r²SCAN+rVV10 shifted to the HSE06 gap predicts that ordered Sr0.5Ca0.5InBr3 in #146 has a long-wavelength refractive index of 1.93, a high-frequency dielectric constant of 3.73, an optical constant n at 589 nm of 2.00, a Δn (long-wavelength limit) of 0.029, a birefringence (λ = 589 nm) of 0.031 and an Abbe number (νd) of 18. r²SCAN+rVV10 with HSE06 band edges predicts that Al vacancy in In2AlSb3 in I-4m2 (remark: further charges may be stable) has a transition level ε(2−/+) measured from the VBM of 0.31 eV, a transition level ε(2−/+) measured down from the CBM of 0.63 eV, a transition level ε(3−/2−) measured from the VBM of 0.58 eV and a transition level ε(3−/2−) measured down from the CBM of 0.36 eV. r²SCAN+SOC predicts that a (0001)-oriented film of Hf2Se (dihafnium selenide) (about 12 Å thick, with Ti for the outermost Hf) has a net magnetic moment μ of 0.37 Bohr magnetons per atom. r2SCAN predicts that hcp yttrium has a compressional wave velocity vp of 4.26 km s⁻¹, a transverse sound velocity vt of 2.55 km s⁻¹ and a ΘD of 260 K. In experiments on Y (P63/mmc), the longitudinal speed of sound is 4280 m/s (α), the transverse speed of sound is 2.38 km/s (293 K) and the Debye temperature is 214 K (hexagonal). HSE06 gives Cs2BaCd2Te4 in #12 a calculated energy band gap of 2.24 eV. r²SCAN with spin–orbit coupling predicts that VFe4Ge in C2/m has a μ_orb of V (spins ∥ b) of -0.027 μ_B. r2SCAN predicts that the (100) surface of Cr in Pm-3n (ending in 3 Cr over Cr and, on the other side, ending in Cr over 3 Cr) has a mean E_surf of 3.67 J m⁻² and an average of the principal surface stresses (mean of both faces, tension positive) of 3.3 N/m. Experimentally, Cr (bcc, Im-3m) has a mean surface energy of 2.2 J/m². r²SCAN, at 300 K with vibrations predicts that SrLu2O4 (strontium lutetium oxide) in #62 has a vibrationally corrected r²SCAN volume at 300 K of 14.07 Å³ per atom. r2SCAN gives CoSc6Se5 in #12 a fractional change in magnetic moment per fractional change in volume of 1.61 and a bulk modulus of 73.7 GPa. PBEsol gives a (010)-oriented film of ordered Mg0.5Cd0.5S (about 13 Å thick, with Sn for the outermost Mg) an ionization potential (IP) of 3.93 eV. r²SCAN+rVV10 predicts that Fr2AcAgCl6 in #225 has a Bader partial charge averaged over Fr sites of 0.89 e, a Bader partial charge averaged over Ag sites of 0.64 e, a Bader partial charge averaged over Ac sites of 2.21 e and a Bader partial charge averaged over Cl sites of -0.77 e. r2SCAN predicts that Sr5Ag in #123 has a shear modulus of 6.4 GPa, a tensile modulus of 16.9 GPa, a Poisson's ratio ν of 0.32, a crystal density of 3.24 g/cm3, a bulk modulus of 15.5 GPa and an elastic anisotropy index Aᵁ of 5.6. r²SCAN+rVV10 gives YSnBi in #63 a number of electrons in occupied 4d states per Y atom of 2.1, a band center ε_4d − EF of occupied Y states of -2.29 eV, a number of electrons in occupied 5s states per Sn atom of 1.4, a band center ε_5s − EF of occupied Sn states of -7.41 eV, a number of electrons in occupied 5p states per Sn atom of 2.8 and a band center ε_5p − EF of occupied Sn states of -2.62 eV. r²SCAN+rVV10 predicts that a (041)-oriented surface of Sr3Pd3Sn in #63 has a surface formation energy of 0.84 J m⁻². PBEsol predicts that AgGaPH in #156 (on the lattice of KGaPH) has a lowest Γ-point phonon frequency excluding acoustic modes (imaginary reported as negative) of 49.06 cm⁻¹. r²SCAN+rVV10 predicts that PrYbSe3 in #63 has a volume per atom of 26.4 Å³ per atom. When it is measured, the volume is 25.86 Å³/atom (diffraction).